We ran r²SCAN+rVV10 on Cs2AuBi (Cmcm, no. 63) and found that its net magnetic moment μ is 0.0 μB/atom.
We ran DFT (r2SCAN) on In2TiOBr4 (P4mm, no. 99) and found that its density is 4.37 g/cm³, its ΔE vs. competing phases is 63 meV atom⁻¹ and its cohesive energy (E_coh) is 3.60 eV/atom.
When LiAgPo (F-43m, no. 216) is calculated with hybrid DFT (HSE06), the computed smallest direct band-gap energy Eg,dir is 0.46 eV and the computed band gap including spin-orbit coupling is 0.00 eV.
We ran hybrid DFT (HSE06) on K2BrClF2 (C2/m, no. 12) and found that its computed smallest direct band-gap energy Eg,dir is 4.25 eV.
We ran r²SCAN, for the best-conducting or the mean polarisation on CaGe4Sb3Te2 (R-3m) (remark: above a zero of ε1 at 1.38 eV that is too damped to count) and found that its lowest plasmon energy (best-conducting or mean polarization) is 16.58 eV.
We ran DFT (r2SCAN) on ThRu (Pm-3m) and found that its largest site-resolved magnetic moment is 0.44 Bohr magnetons, its magnetisation μ0M is 0.00 T, its magnitude of the spin polarization at the Fermi level is 0.0 % and its energy advantage of parallel spin alignment over the best alternative arrangement is -12.3 meV per magnetic atom.
When K2SbI6 (P2_1/c, no. 14) is calculated with hybrid DFT (HSE06), the computed band gap is 0.0 eV.
We ran r²SCAN+U+rVV10 on MoCl3 (P63/mcm) and found that its net magnetic moment μ is 0.0 μB/atom.
When LuB3O6 (Ibam, no. 72) is calculated with GW (G0W0@r²SCAN), the computed band gap is 8.0 eV.
We ran DFT (PBEsol) on TaVC2 (P-6m2, no. 187) and found that its Drude plasma frequency for light polarized along c is 6.769 eV, its direction-averaged ρλ is 8.451 10⁻¹⁶ Ω m², its ρλ perpendicular to the c-axis is 10.96 10⁻¹⁶ Ω m², its ρλ product along [001] is 5.795 10⁻¹⁶ Ω m² and its ν_VRH is 0.358.
When ScW3OsB5 (Cmcm, no. 63) is calculated with DFT (r2SCAN), the density is 13.29 g/cm³, the cohesive energy (E_coh) is 7.16 eV/atom and the total DOS at the Fermi energy is 0.35 per eV per atom.
When TiNb2N3 (P-6m2) is calculated with PET-OMAD-S (machine-learned potential), the polycrystalline shear modulus in the Voigt-Reuss-Hill approximation is 174.2 GPa, the polycrystalline Young's modulus (Hill) is 433.6 GPa, the elastic tensor component C11 is 507.5 GPa, the elastic tensor component C12 is 152.6 GPa, the elastic tensor component C13 is 143.3 GPa and the elastic tensor component C33 is 663.3 GPa.
When NaNCO (R3m, no. 160) (at 7.5 gigapascals) is calculated with SCAN, the mean atomic volume is 11 Å³ per atom. Experimentally, NaNCO (R3m) at ambient pressure has a volume of 13.93 Å³/atom (diffraction).
When RbAlSiS4 (I-4) is calculated with DD-RSH-CAM with spin-orbit coupling, the computed band gap is 6.1 eV.
When niobium(V) iodide (NbI5) (P-1, no. 2) is calculated with r²SCAN+rVV10, the computed band gap is 0.9 eV. In experiments on NbI5 (phase not stated), the band gap is 1.0 eV.
When TcIrGa4 (F222, no. 22) is calculated with DFT (r2SCAN), the mean atomic volume is 14 Å³ per atom.